Calculated properties

- RbHgI3·H2O (Cc): r2SCAN+rVV10 ΔHf -0.96 eV/atom
- Ta2Cu3Ni3 (P-6m2): MACE-MPA-0 (machine-learned potential) ΔHf -0.08 eV/atom
- RbBeCrS3 (Cmcm): r2SCAN meta-GGA ΔHf -1.25 eV/atom
- Ti4HfSiN2 (P-6m2): vdW-DF3-opt2 ΔHf -1.20 eV/atom
- Co2TiSi2 (I4/mmm): DFT-LDA ΔHf -0.72 eV/atom
- CsNaSeO4 (P63): r2SCAN meta-GGA ΔHf -1.51 eV/atom
- Li2Ba2AsP (P-6m2): r2SCAN+rVV10 ΔHf -1.15 eV/atom
- Na6O2ClBr (Cmmm): WC (remark: doubtful: it includes the strain energy of another functional's geometry) ΔHf -1.45 eV/atom
- Rb3YNb2O8 (P-3m1): r2SCAN meta-GGA ΔHf -2.84 eV/atom
- CuAu2SnTe4 (I-42m): r2SCAN+rVV10 ΔHf -0.07 eV/atom
- CaFeIrC2 (Cm): r2SCAN meta-GGA ΔHf 0.15 eV/atom
- Zr0.05Mo0.95Se2 (R3m), disordered solid solution: r2SCAN+rVV10 ΔHf -0.77 eV/atom
- PtAs2 (Pa-3): PET-OMAD-S (machine-learned potential) ΔHf -0.52 eV/atom; vs expt.: formation enthalpy = -176 kJ/mol, or -0.607 eV per atom (at 298 K, from decomposition pressures by torsion effusion)
- InSbSe2 (R-3m): LAK ΔHf -0.29 eV/atom
- Rb2In2(Te4O10)(TeO3)2 (P-1): r2SCAN+D4 ΔHf -1.42 eV/atom
- Mg3FeO4 (Pm-3m): r2SCAN+U ΔHf -2.63 eV/atom
- RhSbO4 (P21/c): DFT (PBEsol) ΔHf -1.16 eV/atom
- Pb2Zn2S3Se (R3m): MACE-MPA-0+D3(BJ) (machine-learned potential) ΔHf -0.55 eV/atom
- CoPt7 (I4/mmm): r2SCAN meta-GGA (remark: doubtful: it includes the strain energy of another functional's geometry) ΔHf -0.07 eV/atom
- SrAg2S2 (P-3m1): r2SCAN meta-GGA ΔHf -1.08 eV/atom
- Lu3Hf13AsTe31 (P3m1): r2SCAN meta-GGA ΔHf -1.01 eV/atom
- Sc2Au4Zn5 (Fmmm): r2SCAN meta-GGA ΔHf -0.45 eV/atom
- Ba3ScAl2O9 (P-3m1): r2SCAN meta-GGA ΔHf -2.90 eV/atom
- Ti3Cu2AgS8 (R-3m): N12 ΔHf -0.77 eV/atom